1. Y2Ni3IrGe4 (space group P4mm): DFT-r2SCAN bulk modulus B0 141 GPa
2. Hf3Ge2 (space group P4/mbm): DFT-r2SCAN Im ε_inter at ħω = 3 eV 13, Im ε_inter at ħω = 5 eV 11
3. LaRuGe3 (space group I4mm): DFT-r2SCAN DOS at the Fermi level 0.39 per eV per atom
4. magnesiocoulsonite (MgV2O4), +2% biaxial strain parallel to (001): MACE-MPA-0 (machine-learned potential) (remark: not the ground state) cell volume per atom 12 Å³ per atom [measured: unstrained MgV2O4 (Fd-3m): volume 10.66 Å³/atom (diffraction)]
5. ThTa2O7 (space group C2/m): DFT-r2SCAN root-mean-square displacement of Th along one axis at 298 K 0.067 Å, root-mean-square displacement of Ta along one axis at 298 K 0.058 Å, root-mean-square displacement of O along one axis at 298 K 0.093 Å
6. Cr4BC (space group I422): MACE-MPA-0 (machine-learned potential) frequency of the lowest Γ-point optical mode (negative values denote imaginary frequencies) -276.1 1/cm
7. BaPdSb2 (space group Cmcm): PBEsol with spin–orbit coupling ρa(300 K) 34 μΩ-cm, b-axis resistivity at 300 K 100 μΩ-cm, resistivity parallel to c at 300 K 26 μΩ-cm
8. Pd2AgCd3 (space group P4/mmm): DFT-r2SCAN formation enthalpy -0.3 eV atom⁻¹
9. C10H11NO3S (space group P-1): r2SCAN+rVV10 elastic modulus c24 0.8 GPa, elastic modulus c25 0.5 GPa, elastic modulus c26 -5.7 GPa, elastic modulus c34 -3.7 GPa, elastic modulus c35 0.0 GPa, elastic modulus c36 -0.8 GPa
10. MgAuP (space group P4/nmm): DFT-PBEsol frequency of the lowest Γ-point optical mode (negative values denote imaginary frequencies) -106.4 1/cm
11. Ag7Si (space group Fm-3m): TM formation enthalpy 0.1 eV atom⁻¹
12. SrAg(SeO3)2 (space group C2/c): DFT-HSE06 max abs(m) in Ag atomic spheres 0.49 Bohr magnetons, max abs(m) in O atomic spheres 0.11 Bohr magnetons
13. SmNi4Sn2 (space group I4/mcm): DFT-r2SCAN cell volume per atom 16 Å³ per atom
14. Rb4CoH6 (space group Im-3m): DFT-r2SCAN plasma frequency ωp 2.21 eV, RMS Fermi velocity 5.22 ×10⁵ m/s, resistivity–mean free path product (ρλ) 52.3 ×10⁻¹⁶ Ω m²
15. tetragonal LaVO4 (space group I41/amd): DFT-r2SCAN maximum polar-mode LO frequency ωLO 942 1/cm
16. Ta4CP2N (space group P-3m1): DFT-PBEsol frequency of the lowest Γ-point optical mode (negative values denote imaginary frequencies) 83.84 1/cm
17. MgPt2In (space group P4/mmm): DFT-r2SCAN formation enthalpy -0.7 eV atom⁻¹
18. Ga2SbP (space group I-42d): DFT-r2SCAN G-modulus 45 GPa, elastic modulus 110 GPa
19. LaRhC2 (space group P41), mobile electrons: r2SCAN with spin–orbit coupling (remark: The undoped crystal's own electrons and holes change the coefficient by 10 μV/K or more up to 10²⁰ per cm³ at 300 K, up to 10²¹ at 600 K and up to 10²¹ at 900 K, and the second set's often at heavier doping and lower temperature too. Those values, of which some even have their sign reversed, hang on the gap, and on giving electrons and holes the same relaxation time. r2SCAN can close a real gap. HSE06 gives these bands a gap of 0.19 eV) Seebeck coefficient S at T = 900 K and doping concentration 1e+18 cm⁻³ 19 μV/K, Seebeck coefficient S at T = 900 K and doping concentration 1e+19 cm⁻³ 17 μV/K, Seebeck coefficient S at T = 900 K and doping concentration 1e+21 cm⁻³ -112 μV/K
20. NaAg2HfF8 (space group P2/m): r2SCAN+rVV10 shifted to the HSE06 gap refractive index along the b axis at 589 nm 0.75, index of refraction at 589 nm along a principal axis tilted 15° from a 1.52, n(589 nm) at 20° from c 1.58
21. C8H28F6N2O4V2 (space group P-1), P = 1 GPa: HSE06+D3(BJ) highest spin magnetic moment among all atomic sites 1.048 Bohr magnetons
22. LiMnPO4 (space group Pnma): r2SCAN+U conduction-band density-of-states effective mass 0.54 m0, electron effective density of states (Nc) at 300 K 1e+19 cm⁻³, energy difference from the first conduction band to the next with the same spin 0.64 eV, hole effective mass mh* 6.4 m0, hole DOS effective mass 8.6 m0, NV (300 K) 6.3e+20 cm⁻³
23. PdPtSe2O6 (space group P-1): rev-vdW-DF2 cell volume per atom 15 Å³ per atom
24. LaAu4Zn9 (space group I4/mcm): DFT-r2SCAN hyperbolic window width 0.00 eV, average interband dielectric loss factor ε″ over the 800–2500 nm band 50